DFT results

r²SCAN+D4 predicts that LiGeSeS (space group P21/c) has a calculated VBM–CBM gap of 2.02 eV.

r²SCAN+U+rVV10 predicts that Cu2CoSbO5 (space group C2/c) has a calculated VBM–CBM gap of 0.31 eV.

HSE predicts that Ta2Ru3Ge (space group P4/mmm) has a calculated VBM–CBM gap of 0.00 eV.

r²SCAN+D4 predicts that AgBrCl (space group P21/m) (under uniaxial strain of +1% in the [010] direction) has a calculated VBM–CBM gap of 0.00 eV.

r²SCAN predicts that Au2CuAlTe4 (space group Aem2) has a calculated VBM–CBM gap of 0.00 eV.

r²SCAN gives Nb4Ir5Sb5 (space group I-4) a calculated VBM–CBM gap of 0.86 eV.

LDA gives a (001)-oriented La3PAs2 surface (space group Immm) (6.4 Å thick film) a calculated VBM–CBM gap of 0.00 eV.

HSE gives In2MoO4(TeO3)2 (space group P21/c) a calculated VBM–CBM gap of 3.92 eV.

HSE gives In2(O2)F6 (space group Fmmm) a calculated VBM–CBM gap of 4.23 eV.

HSE gives LiAu3Ti2O6 (space group C2/m) a calculated VBM–CBM gap of 1.48 eV.

r²SCAN0 gives CuAgCdGeSe2Te2 (space group P1) (under uniaxial strain of +1% in the [010] direction) a calculated VBM–CBM gap of 1.44 eV.

r²SCAN gives MgHfWO6 (space group R3) a calculated VBM–CBM gap of 3.78 eV.

HSE gives Cs2InSb (space group P21/m) (under uniaxial strain of -1% in the [010] direction) a calculated VBM–CBM gap of 0.79 eV.

PBEsol0 predicts that BeZn5Se2Te4 (space group P3m1) has a calculated VBM–CBM gap of 2.31 eV.

DD-PBE0 gives Fr2NaAgS2 (space group C2/m) a calculated VBM–CBM gap of 3.06 eV.

HSE gives a (100)-oriented BaAl2Ge2 surface (space group I4/mmm) (8.5 Å thick film) a calculated VBM–CBM gap of 0.00 eV.

PBEsol+D3 gives AgGaSeTe (space group Cc) (remark: doubtful: this method may have relaxed the cell to another structure than the given one) a calculated VBM–CBM gap of 0.38 eV.

HSE gives C10H5Cl2NO2 (space group P-1) a calculated VBM–CBM gap of 3.70 eV.

v2-sregTM gives Y2O2Te (space group I4/mmm) (constrained to the La2O2Te lattice) a calculated VBM–CBM gap of 1.11 eV.

HSE predicts that BaCuSb (space group P63/mmc) (biaxially strained by +0.5% in the (10-10) plane) (remark: doubtful: the gap is so narrow that the bands may be crossed or inverted) has a calculated VBM–CBM gap of 0.12 eV.

HSE predicts that TiSnNbO6 (space group P-31c) has a calculated VBM–CBM gap of 0.00 eV.

HSE gives W2Nb2CN3 (space group Amm2) a calculated VBM–CBM gap of 0.00 eV.

HSE gives the (110) surface of Pt5NiCu4 (space group P4/mmm) (5.8 Å film) a calculated VBM–CBM gap of 0.00 eV.

HSE predicts that C14H26MnO20S2 (space group P-1) has a calculated VBM–CBM gap of 3.63 eV.

WC predicts that Sc6As2PSe3 (space group C2/m) has a calculated VBM–CBM gap of 0.00 eV.

GGA-PBEsol predicts that Ca2PtSe (space group P4/mmm) has a calculated VBM–CBM gap of 1.00 eV.

HSE gives CaAg2SnF8 (space group P2/m) a calculated VBM–CBM gap of 3.23 eV.

r²SCAN predicts that Sr23PdNb4O32 (space group Cm) has a calculated VBM–CBM gap of 1.37 eV.

GGA-PBEsol predicts that BaCu2HfS4 (space group I222) (under uniaxial strain of -1.2% in the [100] direction) has a calculated VBM–CBM gap of 1.23 eV.

HSE gives Nb3TiCN2 (space group Imm2) a calculated VBM–CBM gap of 0.00 eV.

HSE predicts that B20 RuSi has a calculated VBM–CBM gap of 0.75 eV. In experiments on RuSi (P213), the band gap is 0.31 eV (activated resistivity).

WC gives Ba2GaAl (space group R3m) a calculated VBM–CBM gap of 0.00 eV.